Compound	Symmetry	Case	Functional	Remark	Result	measured
C6H7Br4NTi	P2_1/c, #14	-	r²SCAN+rVV10	-	d_NN(H–C) 1.08 Å; d_NN(N–C) 1.34 Å; d_NN(N–Ti) 2.16 Å; d_NN(Ti–Br) 2.35 Å	-
P4/mmm CoPt(001) on I4/m Ba2CaWO6(110)	-	-	r²SCAN+rVV10	-	smallest cross-interface atomic separation 1.95 Å; interfacial dipole 1.57 eV	-
Mg6Ni2Sn	Immm	-	r2SCAN meta-GGA	-	unscreened plasma frequency 3.74 eV; Fermi velocity v_F (rms) 4.84 ×10⁵ m/s; ρ_0λ product 18.6 ×10⁻¹⁶ Ω m²; ħω_p,min 3.51 eV; largest intraband plasma frequency 3.97 eV; ρλ product along the best axis 17.3 ×10⁻¹⁶ Ω m²	-
LiCa2C3H	P4/mbm, #127	n-type carriers	HSE06+SOC	-	S (900 K, doping 1e+18 cm⁻³) -701 uV/K; S (900 K, doping 1e+19 cm⁻³) -503 uV/K; S (900 K, doping 1e+20 cm⁻³) -307 uV/K; S (900 K, doping 1e+21 cm⁻³) -131 uV/K	-
Cmc21 Cs2S3(110) on I-42d CuGaSe2(101)	-	-	r²SCAN+rVV10 with HSE06 band edges	-	hole barrier from Cs2S3 into CuGaSe2 0.404 eV; electron barrier from CuGaSe2 into Cs2S3 1.46 eV	-
Y2PtP2S	P1, #1	-	r²SCAN+rVV10	-	formation energy -1.63 eV atom⁻¹	-
Sc4Nb6Ge5As	P1	middle pair	r2SCAN meta-GGA	-	DOS near E_F (about ±0.4 eV) 0.500 states/eV per atom; pairwise interaction energy ΔE_int (positive = repulsive) -0.023 eV	-
ScTaN2	P6_3/mmc, #194	-	r2SCAN meta-GGA	-	optical absorption per unit volume of a small spherical particle in water between 400 and 700 nm 10 μm²/μm³; optical absorption per unit volume of a small spherical particle in water between 700 and 1350 nm 1.7 μm²/μm³	-
B3 BeTe(110)/cubic C(110), fit 2	-	-	r²SCAN+rVV10	-	smallest cross-interface atomic separation 1.79 Å	-
Na2TlCdF8	Pmmm, #47	-	r2SCAN meta-GGA	-	net spin magnetisation including spin-orbit coupling 0.99 μB per formula unit	-
PbSnSTe	I-4m2, #119	-	DFT-LDA	doubtful: it includes the strain energy of another functional's geometry	formation energy -0.36 eV atom⁻¹	-
YAgP2S6	P-31c, #163	-	r²SCAN+rVV10	-	B/G 1.89; compressional wave velocity 3.78 km s⁻¹; speed of sound (transverse waves) 2.11 km s⁻¹; Debye sound velocity v_D 2.35 km s⁻¹; Debye temperature (Θ_D) 248 K; theoretical minimum κ_L 0.56 W/m·K	-
CaPt6Al12	R-3m, #166	-	r2SCAN meta-GGA	-	Ca 3d PDOS at E_F (states/eV/Ca atom) 0.099; Pt 5d PDOS at E_F (states/eV/Pt atom) 0.079; Al 3p PDOS at E_F (states/eV/Al atom) 0.13	-
Cd4As2Br3	Pa-3, #205	-	r²SCANh	-	volume 28.8 Å3/atom	volume = 27.95 Å³/atom (150 K, diffraction)
Pd8SnAs2	C2/m, #12	-	r2SCAN meta-GGA	-	optical absorption per unit volume of a small spherical particle in water between 400 and 700 nm 21 μm²/μm³; optical absorption per unit volume of a small spherical particle in water between 700 and 1350 nm 5.8 μm²/μm³	-
BaMg2Sb2	P-3m1, #164	Ni_{Mg} center, at the defect's most favorable μ limit	r²SCAN+rVV10 with HSE06 band edges	-	energy of defect formation with the Fermi level at the gap centre 1.44 eV	-
SrCa5P3At3	Cm, #8	at 6 GPa	DFT (PBEsol)	without LO-TO splitting	maximum zone-center phonon frequency (no LO-TO splitting) 308 cm^-1	-
Sr2ScIrO6	C2/m, #12	(001) face, terminated by Sc over O and, on the other side, terminated by O over Sr	r2SCAN meta-GGA	-	average surface formation energy 1.84 J/m^2; mean tensile surface stress τ (in-plane average) 0.5 N/m	-
In3AsS2	Immm, #71	-	r2SCAN meta-GGA	-	shear modulus G 32.1 GPa; E-modulus 83.0 GPa; Poisson's ratio ν 0.29; density ρ 5.96 g/cc; K 66.3 GPa; universal anisotropy index A^U 0.15	-
Ru3RhAl4	I4/mmm	-	r2SCAN meta-GGA	-	⟨V_Bader⟩(Ru) 21.7 Å3; ⟨V_Bader⟩(Rh) 21.1 Å3; ⟨V_Bader⟩(Al) 4.9 Å3	-
WGe2	I4/mmm, #139	-	HSE06 hybrid DFT	-	frequency of the lowest Γ-point optical mode (negative values denote imaginary frequencies) 168.0 cm^-1	-
RbTiIO6	P312, #149	-	r2SCAN meta-GGA	-	CBM effective mass 0.98 m_0	-
ZnO	F-43m, #216	temperature: 700	Boltzmann equation in r²SCAN	-	average phonon linewidth-to-frequency ratio at 700 K from the Boltzmann transport equation with r2SCAN 2.32 %	-
C24H30B2N2O2	P-1, #2	-	r²SCAN+rVV10	-	pressure derivative of the band gap 11.9 meV/GPa; calculated change in band gap per unit volumetric strain -0.14 eV; calculated rate of change of the minimum vertical gap with the natural logarithm of volume -0.14 eV; K 12.0 GPa	-
ZrSSe/WSe2 vdW heterojunction	-	-	r²SCAN+rVV10 with HSE06 band edges	-	electron barrier from WSe2 into ZrSSe -1.37 eV	-
CaCoRhP2	I-4m2	-	r2SCAN meta-GGA	-	bulk elastic modulus 120 GPa	-
Na2BaCaBi3	P2_13, #198	-	DFT (PBEsol)	-	calculated energy gap 0.00 eV	-
Li2PbI4	C2/m	-	r²SCAN+rVV10	-	electron effective mass along [010] 0.20 m_0; conduction-band effective mass at 5° from the a axis 0.48 m_0; electron effective mass at 5° from the normal to the ab plane 1.1 m_0	-
CsK2HgF6	P21/c	-	r²SCAN shifted to the HSE06 gap	-	static index of refraction (electronic only) 1.60; ε_∞ 2.54; n(589 nm) 1.69; birefringence in the long-wavelength limit 0.100; birefringence at 589 nm 0.146; photon energy hν at the 1 per micron onset of direct absorption 1.66 eV	-
ferroelectric LiTaO3	R3c, #161	-	r2SCAN meta-GGA	-	formation energy -2.95 eV atom⁻¹	formation enthalpy = -1416 kJ/mol (rhombohedral, powder, 298 K, oxide melt solution calorimetry with thermochemical cycle)
HfMoO4	C2/m, #12	-	r²SCAN+U	-	stiffness coefficient c11 442 GPa; stiffness coefficient c12 25.4 GPa; stiffness coefficient c13 162 GPa; stiffness coefficient c22 467 GPa; stiffness coefficient c23 169 GPa; stiffness coefficient c33 488 GPa	-
Cs2MoO2S2	C2/c, #15	(001) plane strained biaxially by -3.6%	DFT (PBEsol)	-	ΔE vs. the undeformed cell 6.998 meV per atom; ⟨σ_∥⟩ (tension positive) -1.176 GPa	-